compound, symmetry, case, method, remark, result, experiment
B2 OSr, -, -, r2SCAN, -, gap slope with pressure 1.5 meV/GPa; calculated gap slope with log volume -0.16 eV; calculated least direct gap slope with log volume 0.50 eV; hydrostatic bulk modulus 102 GPa, "OSr (phase not stated): bulk modulus 87.7 GPa (80 K, from single-crystal elastic constants)"
film of Pd3Sn(110) [Pm-3m] on P(010) [Cmce], -, -, r2SCAN+rVV10 with HSE06 band edges, this method failed a lab check: a barrier's change between two metals on one substrate, electron barrier 0.306 eV; hole barrier 0.0867 eV, -
CaCo2F6(10-10) slab, P-31m, a half-occupied layer of CaF2 termination above CoF2, r2SCAN+U, -, surface energy 0.86 J/m2, -
amorphous Ba2Sc2O5/SiGe3 stack, -, -, dielectric-dependent PBE0, a learned potential made the glass; this method failed its lab check, calculated insulator gap 4.741 eV, -
HfLa2O5, Pnma, -, r2SCAN, -, electron density of states mass 2.9 m_e; effective density of conduction states at 300 K 1.3e+20 per cm³; distance to the next conduction band 0.00 eV; hole mass 4.5 m_e; hole density of states mass 9.5 m_e; effective density of valence states at 300 K 7.3e+20 per cm³, -
orthorhombic BaH2, -, -, r2SCAN shifted to the HSE06 gap, -, refractive index at long wavelengths 1.93; electronic permittivity 3.73; refractive index at 589 nm 2.00; birefringence at long wavelengths 0.030; birefringence at 589 nm 0.041; Abbe number 19, -
Hf3Te, I-4, -, r2SCAN, -, mean Bader charge (Hf) 0.58 e; mean Bader charge (Te) -1.74 e, -
Na2GaAlTe4, I-4, -, r2SCAN+SOC, -, valence spin splitting 15 meV; valence spin splitting coefficient α 0.29 eV Å; conduction spin splitting 0.00 meV, -
InPdZr6, I4/mmm, -, r2SCAN, -, interband ε2 (3 eV) 12; interband ε2 (5 eV) 10, -
N3NbSr2, Cmc2_1, -, r2SCAN, -, energy above hull 0.0 meV/atom; cohesive energy 5.35 eV/atom; density 4.57 g/cm³, -
cubic BaFeO3, -, external pressure of 6 GPa, OFR2, -, volume 11.4 Å³/atom, "BaFeO3 (R3m) at ambient pressure: volume 13.08 Å³/atom (293 K, diffraction)"
SSbTe, C2/m, -, r2SCAN+rVV10, -, shear modulus 12 GPa; Young's modulus 32 GPa, -
K2HgPt(CN)6·2H2O, P2_1/c, -, r2SCAN+rVV10, -, formation energy -0.29 eV/atom, -
CuPt-ordered GaInP2, -, P on the In site, r2SCAN with HSE06 band edges, further charges may be stable, transition level above valence band (+2/+1) 0.61 eV; transition level below conduction band (+2/+1) 0.87 eV; transition level above valence band (+1/0) 0.98 eV; transition level below conduction band (+1/0) 0.50 eV, -
BaCl2HgO2Sn, Cm, in the SnPbHgO2Cl2 lattice, r2SCAN, -, lowest optical phonon at the zone centre (negative if imaginary) 65.01 cm⁻¹; mean electronic relative permittivity 4.300; long-wavelength refractive index (mean over directions) 2.074, -
CSbTi6, R-3, -, PBEsol, doubtful, resistivity from phonons at 300 K (in the basal plane) 74.02 μΩ cm; resistivity from phonons at 300 K (along c) 70.03 μΩ cm; electron-phonon coupling constant λ 0.285; electrons' mean free path at 300 K 3.450 nm, -